Computed values

1. Ba$_{5}$Ga$_{6}$O$_{14}$ [Cmc2$_{1}$]: r2SCAN meta-GGA electronic band gap at the r2SCAN level without SOC 3.52 eV
2. C$_{9}$H$_{19}$B$_{10}$N [P-1]: r2SCAN meta-GGA electronic band gap at the r2SCAN level without SOC 4.31 eV
3. double perovskite LiBa$_{2}$IO$_{6}$: r2SCAN meta-GGA electronic band gap at the r2SCAN level without SOC 3.07 eV
4. NaTlI$_{2}$ [R-3m]: r2SCAN meta-GGA electronic band gap at the r2SCAN level without SOC 2.96 eV
5. AgAu(CN)$_{4}$ [P2/c]: r2SCAN meta-GGA electronic band gap at the r2SCAN level without SOC 2.91 eV
6. chalcopyrite BeGeN$_{2}$: r2SCAN meta-GGA electronic band gap at the r2SCAN level without SOC 3.79 eV [lab value: BeGeN2 (Pmc21): band gap 4.9 eV (powder, diffuse reflectance)]
7. TlSrAsS4 [P21/m]: r2SCAN meta-GGA electronic band gap at the r2SCAN level without SOC 1.99 eV
8. C$_{15}$H$_{10}$N$_{4}$O$_{2}$ [P-1]: r2SCAN meta-GGA electronic band gap at the r2SCAN level without SOC 2.59 eV